crystal & space group & case & method & remark & result & experiment \\
\hline
rutile titanium dioxide & P4$_{2}$/mnm & Nb$_{Ti}$ & r2SCAN with HSE06 band edges & further charges may be stable & unpaired electrons (charge +1) 0.00; unpaired electrons (charge 0) 1 & - \\
ScZr$_{2}$Ag & Pmma & - & r²SCAN & - & resistivity times mean free path along worst axis 26.2 ×10⁻¹⁶ Ω m² & - \\
ZnBe2Te3 & Cc & - & r²SCAN & - & nearest neighbours (Be–Te) 2.44 Å; nearest neighbours (Zn–Te) 2.62 Å & - \\
Dy4B4O11F2 & C2/c & - & r²SCAN & 4f levels left out & energy above hull 34 meV/atom; density 7.25 g/cm³ & - \\
monoclinic rubidium tantalate & C2/m & vanadium on the tantalum site, site 4i at 0.26 0 0.7 & r2SCAN with HSE06 band edges & further charges may be stable & transition level above valence band (-1/-2) 4.64 eV; transition level below conduction band (-1/-2) 0.49 eV & - \\
CoSeO4·5H2O & P-1 & - & r2SCAN+U+rVV10 & - & volume 8.8 Å³/atom & - \\
PbTa5C3Ge3 & P3m1 & - & r²SCAN & - & formation energy 0.18 eV/atom & - \\
Zr$_{2}$Pd$_{9}$Sn & P4/mmm & - & r²SCAN & - & interband ε2 (0.5 eV) 8.6; interband ε2 (0.75 eV) 31; interband ε2 (1 eV) 34; interband ε2 (1.25 eV) 28; interband ε2 (1.5 eV) 42; interband ε2 (2 eV) 34 & - \\
Li$_{2}$PdAuCd$_{4}$ & P4/mmm & - & r²SCAN & - & mean Bader charge (Li) 0.86 e; mean Bader charge (Pd) -0.80 e; mean Bader charge (Au) -1.02 e; mean Bader charge (Cd) 0.02 e & - \\
SrBi$_{2}$O$_{4}$ & I4$_{1}$ & - & r²SCAN & without LO-TO splitting & highest zone-center phonon frequency 526 cm-1 & - \\
Cs$_{2}$KIrH$_{6}$ & Fm$\bar{3}$m & - & vdW-DF2 & - & formation energy -0.55 eV/atom & - \\
Zr$_{3}$Co & Cmcm & - & r²SCAN & - & volume 19.8 Å³/atom & volume = 19.83 Å³/atom (diffraction) \\
Tl3NbS4 & I-43m & - & r2SCAN+rVV10 & - & density 6.22 g/cm³; energy above competing phases -38 meV/atom; cohesive energy 4.04 eV/atom & - \\
NbNi$_{2}$Te$_{2}$Se & P2$_{1}$/m & - & r2SCAN+rVV10 & - & mean Bader basin volume (Ni) 12.6 Å³; mean Bader basin volume (Nb) 13.9 Å³; mean Bader basin volume (Te) 31.6 Å³; mean Bader basin volume (Se) 26.7 Å³ & - \\
Sr$_{2}$Ni$_{3}$AgSb$_{4}$ & P$\bar{4}$m2 & - & r²SCAN & - & unscreened plasma energy of free electrons 3.87 eV; least unscreened plasma energy over polarisations 3.29 eV; lowest plasmon 13.80 eV; plasmonic quality −ε1/ε2 at 633 nm 0.24; sunlight absorbed by an opaque piece 46 %; daylight through a 10 nm film 53 % & - \\
BaMgIn & C2/m & - & r²SCAN & - & colour CIELAB (L*) 79; colour CIELAB (a*) 0.00; colour CIELAB (b*) -1; colour CIELAB (C*) 1 & - \\
Hf$_{2}$In$_{3}$ & P4/m & - & r²SCAN & metallic, and in good metals electrons carry most of the heat & bulk over shear modulus 1.81; longitudinal sound speed 4.00 km/s; transverse sound speed 2.26 km/s; mean sound speed 2.51 km/s; Debye temperature 268 K; minimum lattice thermal conductivity 0.61 W/(m K) & - \\
KNaTl$_{2}$O$_{2}$ & Cm & - & r2SCAN shifted to the HSE06 gap & - & refractive index at 589 nm (at 7° from c) 2.44; refractive index at 589 nm (along b) 2.50; refractive index at 589 nm (nearly perpendicular to the bc plane) 2.53 & - \\
V5Si3 on InAlP2(110) & - & - & r²SCAN & - & interface energy 1.37 J/m² & - \\
Pd$_{5}$Si$_{2}$ & C2/c & - & r²SCAN & - & volume 14.7 Å³/atom & - \\
NiIn$_{2}$ & I4/mcm & - & AM05 & - & volume 17.9 Å³/atom & - \\
16H polytype of cadmium iodide & P6$_{3}$mc & - & r2SCAN+rVV10 & - & density-of-states mass of the electrons 1.23 mₑ; density-of-states mass of the holes 5.23 mₑ; electrons' least distance to the next band, among the states near their edge 0.00 eV; electron mass in the lightest direction 0.46 mₑ; electron mass in the heaviest direction 1.15 mₑ; distance from the electrons' edge to the other spin's 0.00 eV & - \\
cubic Na(100)/cubic LaMg(100) interface, fit 2 & - & - & r2SCAN+rVV10 & - & work of separation 0.690 J/m²; shortest distance across 3.08 Å; contact potential -0.838 eV & - \\
ZnInON & Pca2$_{1}$ & at 300 K & r²SCAN & - & lattice thermal conductivity (a) 25 W/(m K); lattice thermal conductivity (b) 23 W/(m K); lattice thermal conductivity (c) 27 W/(m K) & - \\